r2SCAN+rVV10 predicts that Sn₃MgTe₄ (R3m) has a V/N of 33.0 Å3/atom.
GGA-PBEsol predicts that Ba2DyBiO6 (Fm-3m) (at 8 GPa) has a V/N of 15.0 Å3/atom. In experiments on Ba2DyBiO6 (Fm-3m) at ambient pressure, the volume is 15.81 Å³/atom (diffraction).
r2SCAN meta-GGA gives Mn₃WB₄ (Cmc2₁) a V/N of 9.1 Å3/atom.
GGA-PBEsol gives Zr₂Lu₂S₇ (Fd3̄m) a V/N of 22.3 Å3/atom.